First-principles data

According to r2SCAN+SOC, V4GaSnC2 [P-6m2] has a volume of 12.5 Å³ per atom.
At the SevenNet-0 (machine-learned potential) level, TaRuNiPt [Pmmm] shows a volume of 14.5 Å³ per atom.
According to HSE06, Cu2GeSSe2 [Cmc2_1] has a volume of 20.7 Å³ per atom.
According to PBEsol, Hf3NbC2Si2 [P3m1] has a volume of 14.8 Å³ per atom.
According to PBEsol, NiAl2 [Fm-3m] has a volume of 14.9 Å³ per atom.
According to r²SCAN, Hf8C4N3 [C2/m] has a volume of 12.9 Å³ per atom.
According to r2SCAN+U+rVV10, Mg3NiCl8 [R-3m] has a volume of 21.6 Å³ per atom.
At the MEAM (force field) level, VPt7 [Fm-3m] shows a volume of 14.8 Å³ per atom.
According to PBEsol, Ti3NiCu2 [P-3m1] has a volume of 13.7 Å³ per atom.
At the r²SCAN level, ScMnRuSi2 [I-4m2] shows a volume of 15.3 Å³ per atom.
According to rVV10, KrF3 [P2_1/c] has a volume of 16.4 Å³ per atom.
At the PBEsol level, Fe6Al2C [Fm-3m] shows a volume of 10.7 Å³ per atom.
According to r2SCAN+rVV10, BaS3 [P2_12_12] has a volume of 26.5 Å³ per atom. Measurements on BaS3 (P21212) find a volume of 24.16 Å³/atom (diffraction).
According to r²SCAN, Zr2TiNi3PdAs4 [Pm] has a volume of 16.2 Å³ per atom.
At the LDA level, MgLa2Y [P4mm] shows a volume of 29.4 Å³ per atom.
At the LDA level, Pt4NiCu3 [P4/mmm] shows a volume of 12.8 Å³ per atom.
According to PBEsol, LaYZn2In2 [P-3m1] has a volume of 23.4 Å³ per atom.
According to HSE06, Mg2HfZrN4 [P2/m] has a volume of 11.3 Å³ per atom.
According to r2SCAN+rVV10, LiPbCl3 [Cmcm] has a volume of 22.1 Å³ per atom.
According to r²SCAN, MgZnO2 [I41/amd] has a volume of 9.5 Å³ per atom.
According to MS-PBEl, In3Al2P5 [I-4m2] has a volume of 23.9 Å³ per atom.
At the r2SCAN+rVV10 level, K3ZrS3 [C2/m] shows a volume of 30.2 Å³ per atom.
At the MACE-MPA-0 (machine-learned potential) level, HfZr3Co4 [Pmmm] shows a volume of 16.1 Å³ per atom.
At the PET-MAD-S 1.6 (machine-learned potential) level, Li2Ba2ZrS5 [C2/m] (+0.5% biaxial strain in the (001) plane) shows a volume of 23.7 Å³ per atom.